DFT-r2SCAN run on Rh₄AgIn₅ in No. 166 finished: cell volume per atom = 17.6 A^3/atom
DFT-r2SCAN run on GdZnAsO in No. 129 finished: cell volume per atom = 17.6 A^3/atom
DFT-r2SCAN run on Sr2CaAg in P4mm finished: cell volume per atom = 39.0 A^3/atom
DFT-r2SCAN run on Ce₃Rh₂ in No. 148 finished: cell volume per atom = 24.7 A^3/atom
r2SCAN+rVV10 run on Bi₃SeBr₇ in No. 156 finished: cell volume per atom = 33.9 A^3/atom
DFT-r2SCAN run on Pt₂Al in No. 51, -3% biaxial strain in the (100) plane finished: cell volume per atom = 14.2 A^3/atom
PET-OMat-S (machine-learned potential) run on AgGaSn₂ in No. 123 finished: cell volume per atom = 23.0 A^3/atom
DFT-PBEsol run on Al₄Si₂SeS in No. 5 finished: cell volume per atom = 22.4 A^3/atom
rev-vdW-DF2 run on alpha-NbO2 in I41/a finished: cell volume per atom = 11.9 A^3/atom [experiment: volume = 11.72 Å³/atom (diffraction)]
DFT-r2SCAN run on Ag₁₂GaSn₃ in No. 123 finished: cell volume per atom = 18.4 A^3/atom
r2SCAN+U run on Mn₂HfF₈ in No. 12 finished: cell volume per atom = 13.1 A^3/atom
r2SCAN+D4 run on WTeS in No. 164 finished: cell volume per atom = 21.8 A^3/atom
DFT-PBEsol run on Sc₃B₂N₅ in No. 119 finished: cell volume per atom = 10.4 A^3/atom
DFT-r2SCAN run on BaOCl in C2/m finished: cell volume per atom = 36.8 A^3/atom
DFT-r2SCAN run on WRh₃ in No. 194 finished: cell volume per atom = 14.0 A^3/atom [experiment: volume = 14.00 Å³/atom (diffraction)]
DFT-r2SCAN run on Ba₂Cr₂OSe₂F₂ in No. 139 finished: cell volume per atom = 19.4 A^3/atom
DFT-r2SCAN run on YbFe₄Sb₁₂ in No. 204 finished: cell volume per atom = 22.8 A^3/atom
DFT-r2SCAN run on Sc₂Mn₃RhSi₄ in No. 115 finished: cell volume per atom = 15.0 A^3/atom
rVV10 run on Pb₂SSe in No. 160 finished: cell volume per atom = 29.6 A^3/atom
DFT-r2SCAN run on AlSiP₃ in No. 62 finished: cell volume per atom = 17.8 A^3/atom [experiment: volume = 17.61 Å³/atom (diffraction)]
DFT-r2SCAN run on InAl₃P₃As in No. 25 finished: cell volume per atom = 22.3 A^3/atom
SevenNet-0 (machine-learned potential) run on Mn₄RhAu₃ in No. 139 (remark: not the ground state) finished: cell volume per atom = 16.1 A^3/atom
DFT-PBEsol run on CaInAlCl₄F₂ in No. 5 finished: cell volume per atom = 24.1 A^3/atom
BEEF-vdW run on La2PdIrGa4 in Amm2 (remark: doubtful: it relaxed to a cell whose proportions differ from the given one's by over 8%) finished: cell volume per atom = 20.7 A^3/atom